Compound  Space group  Case  Method  Result  lab value
MnO6Os2  R3, #146  -  r2SCAN+U  magnetisation 0.56 T; lead of parallel spins over the best other order 66 meV per magnetic atom  -
zinc-blende FLi  -  -  r2SCAN meta-GGA  calculated least direct gap 8.66 eV  FLi (NaCl structure, Fm-3m): band gap = 13.6 eV
I4La4O4Te3  P2, #3  -  r2SCAN+rVV10  volume 32.4 Å³/atom  -
BeRh2Ti  Fm-3m, #225  -  r2SCAN meta-GGA  density 8.58 g/cm³; cohesive energy 5.70 eV/atom; states at Fermi level 0.082 per eV per atom  -
F2HLi  R-3m, #166  -  r2SCAN+rVV10  change of the mean refractive index with pressure 3.56 10⁻³ per GPa; largest acousto-optic figure of merit for longitudinal sound 0.52 10⁻¹⁵ s³/kg; largest Brillouin figure n⁷p²/ρv 32.7 10⁻⁹ m² s/kg  -
BeCO3  I-4  -  r2SCAN meta-GGA  density 1.98 g/cm³; energy above competing phases 37 meV/atom; cohesive energy 6.01 eV/atom  -
Bi2Tl  Cmmm, #65  -  r2SCAN meta-GGA  volume 32.0 Å³/atom  -
CdMgS2  P-4m2, #115  +3% biaxial strain in the (001) plane, other dimensions held  PBEsol+D3  calculated band gap 1.93 eV  -
La2Ti2Ge2O11  C2/m  -  r2SCAN meta-GGA  formation energy -2.94 eV/atom  -
zinc-blende AsB  -  -  PBE+D3(BJ)  volume 13.6 Å³/atom  volume = 13.63 Å³/atom (diffraction)
Rb2GeBr2Cl2  I4/mmm  -  r2SCAN+rVV10  volume 34.2 Å³/atom  -
LaBiTa2O8  P1  -  r2SCAN+rVV10  density 8.58 g/cm³; energy above competing phases 15 meV/atom; cohesive energy 6.86 eV/atom  -